Calculated properties

r2SCAN predicts that Mn2SnS4 (space group Cmmm) has a molar heat capacity at constant volume at 50 K of 41.3 J/(mol K), a molar heat capacity at constant volume at 100 K of 98.7 J/(mol K), a molar heat capacity at constant volume at 200 K of 147.0 J/(mol K), a molar heat capacity at constant volume at 298 K of 161.0 J/(mol K), a molar heat capacity at constant volume at 600 K of 170.8 J/(mol K) and a molar heat capacity at constant volume at 1000 K of 173.6 J/(mol K).
r2SCAN gives γ-sodium molybdate (Na2MoO4) a molar heat capacity at constant volume at 50 K of 39.9 J/(mol K), a molar heat capacity at constant volume at 100 K of 79.8 J/(mol K), a molar heat capacity at constant volume at 200 K of 119.0 J/(mol K), a molar heat capacity at constant volume at 298 K of 137.9 J/(mol K), a molar heat capacity at constant volume at 600 K of 161.0 J/(mol K) and a molar heat capacity at constant volume at 1000 K of 169.4 J/(mol K). When Na2MoO4 (Fd-3m) is measured, the heat capacity is 141.7 J/(mol K) (298.15 K, evaluated compilation).